Laboratory data

- BaTiO3 (P4mm, 5 atoms per cell, powder XRD): conventional cell volume (lab-measured) 64.34 Å³